compound; symmetry; case; theory; remark; result; measured
KZnNpSe₃; Cmcm, No. 63; -; r2SCAN+rVV10; -; "mean atoms-in-molecules (AIM) basin volume for K 21.7 Å3; mean atoms-in-molecules (AIM) basin volume for Zn 14.4 Å3; mean atoms-in-molecules (AIM) basin volume for Np 21.7 Å3; mean atoms-in-molecules (AIM) basin volume for Se 36.6 Å3"; -
P-3m1 HfS2(0001) on Imma Zn2SnO4(101) [spinel (111)]; -; -; r2SCAN+rVV10; -; "work of interfacial separation 0.62 J/m²; shortest distance across the interface 2.19 Å; interface dipole 0.27 eV"; -
Ag₈PbCd₁₅Ga₈S₃₂; P1, No. 1; (100) surface; r2SCAN; -; surface formation energy 0.3 J/m²; -
Si₀.₈₂Al₀.₁₈O₀.₄₅₆N₀.₉₆₉ glass; -; -; r2SCAN+rVV10; a learned potential made the glass; mass density ρm 2.94 g cm⁻³; -
SrCa₄Cu₂N₄; P4/ncc, No. 130; -; r2SCAN; -; average electron effective mass 0.85 m_e; -
ordered Cd₀.₂Zn₀.₈Se; R3m, No. 160; -0.75% isotropic strain within the (0001) plane; HSE06; -; volume per atom 24 A^3/atom; -
RbCuScBr₆; P1, No. 1; -; r2SCAN+U+rVV10; -; calculated Eg^dir 1.04 eV; -
ScTiIr; Pnma, No. 62; -; r2SCAN; -; "stiffness matrix element C11 178 GPa; stiffness matrix element C12 106 GPa; stiffness matrix element C13 107 GPa; stiffness matrix element C22 205 GPa; stiffness matrix element C23 121 GPa; stiffness matrix element C33 192 GPa"; -
In3GaP4; Amm2; +1.5% biaxial strain in the (001) plane; r2SCAN; -; "hole effective mass mh* harmonically averaged over directions 0.190 m_e; strain energy per atom 3.380 meV atom⁻¹; mean in-plane normal stress in the tension-positive convention 1.492 GPa"; -
AuSn₂; R-3m, No. 166; +2.25% [11-20]/[0001] shear strain; r2SCAN; -; wavenumber of the lowest-lying optical phonon at the Brillouin zone centre (negative if imaginary) 87.40 cm-1; -
Ag₇AsS₆; P2₁3, No. 198; -; r2SCAN; -; volume per atom 21 A^3/atom; volume 20.52 Å³/atom (diffraction)
C₂₆H₃₆Al₂Cl₆N₂; P-1, No. 2; -; r2SCAN+rVV10; -; "minimum hydrogen–carbon bond distance d_min 1.08 Å; minimum nitrogen–carbon bond distance d_min 1.29 Å; NN C–C separation 1.38 Å; minimum nitrogen–aluminum bond distance d_min 1.99 Å; minimum aluminum–chlorine bond distance d_min 2.11 Å"; -
CsBaCrO₄; P2₁/m, No. 11; -; HSE06; -; calculated band-gap energy 2.3 eV; -
Rb₄CaCl₆; R-3c, No. 167; -; r2SCAN+rVV10; -; "shear elastic modulus 11 GPa; E-modulus 27 GPa"; -
yellow-phase CsSnI3; Pnma; on the r2SCAN+rVV10 structure; DD-r2SCANH with spin-orbit coupling; -; calculated Eg^dir 3.19 eV; -
Tl₂PdBr₃F; Amm2, No. 38; -; r2SCAN+rVV10; -; "mean Bader effective charge QB of Tl 0.74 e; mean Bader effective charge QB of Pd 0.57 e; mean Bader effective charge QB of Br -0.44 e; mean Bader effective charge QB of F -0.73 e"; -